Simulation summary

NaMnAsO₄ [R3̄] by r2SCAN+U → cell volume per atom 14.4 Å3/atom; vs lab value: NaMnAsO4 (Pnma): volume = 12.76 Å³/atom (diffraction)
Al3NPAs [P3m1] by r²SCAN → cell volume per atom 17.6 Å3/atom
Na₂HgSnSe₄ [I4̄] by HSE → cell volume per atom 31.2 Å3/atom
cubic BaF₂ [Fm3̄m] by r²SCAN → cell volume per atom 19.9 Å3/atom; vs lab value: volume = 19.86 Å³/atom (diffraction)
GaScInN₃ [I4mm] by PET-MAD-S 1.6 (machine-learned potential) → cell volume per atom 11.2 Å3/atom
SiGe [Pmma], -0.5% equibiaxial strain in (001) by Tersoff (force field) → cell volume per atom 21.2 Å3/atom
LiMnCl₃ [P1̄] by r²SCAN → cell volume per atom 20.6 Å3/atom
K2AgP [Cmcm] by HSE → cell volume per atom 28.7 Å3/atom; vs lab value: volume = 28.14 Å³/atom (diffraction)
SOCl₂ [P1̄] by r2SCAN+D4 → cell volume per atom 25.0 Å3/atom
L11 PtCu, at p = 3 GPa by MACE-MPA-0 (machine-learned potential) → cell volume per atom 13.8 Å3/atom
EuRhO3 [Pnma] by GGA-PBE → cell volume per atom 12.2 Å3/atom; vs lab value: volume = 11.71 Å³/atom (294 K, diffraction)
LiMgZr₂ [R3̄] by r2SCAN+rVV10 → cell volume per atom 21.5 Å3/atom
LuPaRh2 [Pmn21] by r²SCAN → cell volume per atom 20.7 Å3/atom
baddeleyite-type HfO₂ by r2SCAN+rVV10 → cell volume per atom 11.4 Å3/atom; vs lab value: volume = 11.53 Å³/atom (diffraction)
KNaGdTaO₅ [P4/nmm] by r²SCAN → cell volume per atom 14.7 Å3/atom
ZrRhGa [P-62m] by r²SCAN → cell volume per atom 16.9 Å3/atom
LiTb₃GeTe₃ [Pm3̄m] by r²SCAN → cell volume per atom 28.1 Å3/atom
MnFe₅Al₄ [P4/m] by GGA-PBEsol → cell volume per atom 11.2 Å3/atom
AuSnSe [P2₁3] by r²SCAN → cell volume per atom 23.8 Å3/atom
GeSiO4 [Cmmm], +2.4% uniaxial strain along [100] by SevenNet-l3i5 (machine-learned potential) → cell volume per atom 8.9 Å3/atom
Na₃Ti₂TcO₉ [P2₁/c] by r²SCAN → cell volume per atom 10.9 Å3/atom
VWSi [F4̄3m] by GGA-PBEsol → cell volume per atom 16.7 Å3/atom
Si₂CSn [Fmm2] by LAK → cell volume per atom 19.1 Å3/atom
V₃Fe₉Al₂Si₂ [P4mm] by GGA-PBE → cell volume per atom 11.3 Å3/atom